DFT results

Compound, Space group, Case, Method, Remark, Result, lab value
TaMoC2, P-6m2, -, LDA, -, DOS within ~0.2 eV of EF 0.488 states/eV per atom; mean Fermi speed 3.785 10⁵ m/s, -
lanthanum nickel silicide (LaNi4Si4), "Cmcm, orthorhombic", -, r²SCAN, -, ρ 6.30 g/cc; signed distance to the hull of all other phases (positive above) 32 meV atom⁻¹; atomization energy per atom 5.20 eV/atom; electronic density of states at the Fermi level N(EF) 0.37 per eV per atom, -
tantalum cobalt phosphide (TaCoP), "P-62m, hexagonal", -, r²SCAN, -, ρ 11.88 g/cc; signed distance to the hull of all other phases (positive above) 81 meV atom⁻¹; atomization energy per atom 6.07 eV/atom; electronic density of states at the Fermi level N(EF) 0.56 per eV per atom, -
thallium silver telluride (Tl3Ag2Te6), "I4/mmm, tetragonal", -, PBEsol, -, magnetization M 0.00 Bohr magnetons per atom, -
D022 TaAl3, I4/mmm, -, PBE, -, mean atomic volume 15.9 Å^3/atom, "volume 15.75 Å³/atom (293 K, diffraction)"
gadolinium cobalt boride (GdCo3B), "Pm-3m, cubic", -, r²SCAN, -, formation enthalpy -0.12 eV/atom, -
CdI2-type cobaltous iodide, -, -, r²SCAN+rVV10, -, ρ 5.67 g/cc; atomization energy per atom 2.88 eV/atom, "density 5.68 g/cm³ (α), cohesive energy 2.52 eV per atom (heats of formation)"
thorium iridium boride (ThIr3B), "Pm-3m, cubic", -, r²SCAN, -, calculated energy band gap 0.00 eV, -
Gd2WO6, P2/c, -, r²SCAN, -, ρ 8.25 g/cc; atomization energy per atom 6.90 eV/atom, -
H1 Si3, "P-3m1, trigonal", -, "an independent-particle absorption spectrum (r²SCAN+D3, shifted to HSE06's gap)", "by direct transitions alone, 1.73 eV above the indirect gap", absorption onset (α = 1 μm⁻¹) 3.16 eV, -
Ga2 N1 P1, "P3m1, trigonal", -, MACE-MPA-0 (machine-learned potential), -, Hill shear modulus 36.18 GPa; Hill-averaged Young's modulus 92.08 GPa; c11 115.4 GPa; c12 40.08 GPa; c13 40.28 GPa; c33 136.8 GPa, -
c-sodium tetraselenophosphate, -, -, r²SCAN+rVV10, -, calculated Kane energy at the minimum direct band gap 0.00 eV, -
hexagonal hafnium diboride, -, -, r²SCAN, -, basal-plane ρe-ph at 300 K 4.709 micro-ohm cm; c-axis ρe-ph at 300 K 5.703 micro-ohm cm; electron-phonon coupling constant λ 0.135; mean free path of electrons at 300 K 45.88 nm, "resistivity 10 μΩ cm, resistivity 11 μΩ cm"
AlNi, P-3m1, -, PBEsol, -, mean atomic volume 12.6 Å^3/atom, AlNi (Pm-3m): volume 11.96 Å³/atom (diffraction)
tantalum niobium oxide (TaNbO5), "P2/m, monoclinic", under +2.25% shear between [010] and [100], HSE06@PBE, -, calculated minimum direct band gap 4.170 eV, -
sodium copper telluride (NaCuTe), "P-6m2, hexagonal", -, r²SCAN+rVV10, -, ρ 4.89 g/cc; signed distance to the hull of all other phases (positive above) 57 meV atom⁻¹; atomization energy per atom 3.13 eV/atom, -
Cr-Pt-Au compound Cr2PtAu, "Pmmm, orthorhombic", -, PBE, -, largest local moment 2.91 μB; net magnetization 0.00 T; magnitude of the spin polarisation P at the Fermi energy 0.0 %; FM stabilisation energy against the most favourable competing order -564 meV per magnetic atom, -
gadolinium bismuth telluride (GdBiTe), "I4/mmm, tetragonal", -, r²SCAN+rVV10, -, ρ 9.11 g/cc; signed distance to the hull of all other phases (positive above) 22 meV atom⁻¹; atomization energy per atom 4.31 eV/atom; electronic density of states at the Fermi level N(EF) 0.05 per eV per atom, -
indium molybdenum selenide (InMo3Se3), "P63/m, hexagonal", -, r²SCAN, -, formation enthalpy -0.52 eV/atom, -
Sr3Bi2Fe2O9, Fmm2, -, r²SCAN, -, magnetization M 0.01 Bohr magnetons per atom, -
B1 F6 H2 K1, "C2, monoclinic", -, PBE, -, ρ 1.93 g/cc; signed distance to the hull of all other phases (positive above) -7 meV atom⁻¹; atomization energy per atom 4.30 eV/atom, -
periclase (magnesium monoxide), -, at 4.5 GPa, rigid-ion Morse (force field), -, mean atomic volume 9.3 Å^3/atom, "MgO (Fm-3m) at ambient pressure: volume 9.35 Å³/atom (300 K, diffraction)"
barium titanium selenide, "P63/mmc, hexagonal", -, rev-vdW-DF2, -, formation enthalpy -1.56 eV/atom, -
Be1 S2 Se1 Zn2, "P3m1, trigonal", -1.5% (0001) biaxial strain, PBEsol, without LO-TO splitting, ω_max(Γ) 582 cm-1, -